DFT results

PBE run on GaLi3 (Fm-3m) finished: density = 2.34 g/cc, E_compound − E_competing phases = 16 meV per atom, cohesive energy = 2.08 eV atom⁻¹, N(EF) = 0.39 per eV per atom
PBEsol run on B2AlP2Sb (I-4m2) finished: cell volume per atom = 16.5 A^3/atom
r2SCAN+rVV10 run on elpasolite LuNaCs2Cl6 (Fm-3m), no spin finished: E_f = -2.52 eV atom⁻¹ [experiment: LuNaCs2Cl6 (ideal cryolite (elpasolite), cubic, Fm-3m): formation enthalpy = -2390 kJ/mol (single crystal, 298 K, solution calorimetry with thermochemical cycle)]
PET-OMAD-S (machine-learned potential) run on ZnCd2Se3 (I-4m2) finished: cell volume per atom = 26.1 A^3/atom
r2SCAN run on Mg17Sr2 (R-3m) finished: total solar absorptance of a smooth, flat surface = 19 %, plasmonic FOM (−Re ε/Im ε) at 350 nm = 2.99, optical reflectance for 350 nm light = 82 %, daylight transmittance at a film thickness of 10 nm = 24 %, ΔR between polarizations at 350 nm = 2 points, ratio of the second-largest to the largest principal plasma energy = 0.93
an independent-particle absorption spectrum (r2SCAN, shifted to G0W0's gap) run on In2Ba3O6 (I4/mmm) finished: polarization-dependent absorption edge shift = 0.01 eV, photovoltaic efficiency limit for an absorber thickness of 500 nm = 3.0 %, absorption coefficient at 315 nm = 7.46 per μm, birefringence (λ = 315 nm) = 0.058, index of refraction at 315 nm = 2.06, calculated energy of the absorption threshold above the fundamental gap = 0.62 eV
PBEsol run on BiAgCs2Cl6 double perovskite finished: cell volume per atom = 30.4 A^3/atom [experiment: volume = 31.43 Å³/atom (293 K, diffraction)]
PBEsol run on NaCl-type ScS, at 2.5 GPa finished: cell length a = 5.108 Å, density = 3.838 g/cc, average distance from each atom to its closest neighbor = 2.554 Å, min. S–1NN distance = 2.554 Å, longest center-to-vertex distance in the S coordination polyhedron = 2.554 Å, volumetric strain = -2.131 % [experiment: ScS (Fm-3m) at ambient pressure: density = 3.59 g/cm³ (pycnometry); ScS (NaCl type, Fm-3m) at ambient pressure: a = 5.199 Å (298 K)]